Computed values

Q: What does DFT-r2SCAN give for EuAu2Ge2 (#139)?
A: The volume is 21 Å³/atom.

Task: estimate the DFT-r2SCAN result for BiAmO3 (#12).
Answer: volume 17 Å³/atom

Q: What does DFT-PBEsol give for NbCu2Pt (#123)?
A: The volume is 14 Å³/atom.

Q: What does PET-OMat-S (machine-learned potential) give for SrAgTeBr (#129)?
A: The volume is 29 Å³/atom.

Task: estimate the DFT-r2SCAN result for zincblende magnesium telluride (-3.6% strain applied along the [001] axis).
Answer: volume 33 Å³/atom
In the lab, unstrained MgTe (P63mc) shows a volume of 32.42 Å³/atom (diffraction).

Task: estimate the SG4 result for TiWSi2C4 (#156).
Answer: volume 11 Å³/atom

Task: estimate the DFT-r2SCAN result for Sr3LaBiSe3 (#217).
Answer: volume 33 Å³/atom

Task: estimate the DFT-r2SCAN result for Zr6CoIn2 (P-62m).
Answer: volume 22 Å³/atom

Task: estimate the r2SCAN+rVV10 result for Rb3Ca2Cl7 (#139).
Answer: volume 32 Å³/atom

Task: estimate the DFT-r2SCAN result for HfZrSbP (#187).
Answer: volume 21 Å³/atom

Q: What does r2SCAN+rVV10 give for C10H10O7 (#2)?
A: The volume is 9 Å³/atom.

Task: estimate the DFT-r2SCAN result for ScRu2Si2 (#139).
Answer: volume 16 Å³/atom

Q: What does DFT-PBEsol give for MgCuAgZn6 (#8) (+0.75% (010) biaxial strain)?
A: The volume is 14 Å³/atom.

Q: What does DFT (LDA) give for Ti3Fe2Zn (#123)?
A: The volume is 13 Å³/atom.

Q: What does DFT-PBEsol give for BaAu2 (P6/mmm)?
A: The volume is 27 Å³/atom.
In the lab, it shows a volume of 27.44 Å³/atom (diffraction).

Q: What does DFT-r2SCAN give for RuCu2Al3 (#164)?
A: The volume is 13 Å³/atom.